Simulation summary

With r²SCAN+D3, we obtain for full-Heusler Co₂FeGe a spin moment at the Co site of 1.54 Bohr magnetons and a spin moment at the Fe site of 3.11 Bohr magnetons. As measured, Co2FeGe (Fm-3m) has an ordered moment of 2.56 μB (for Fe, 5 K, powder neutron diffraction).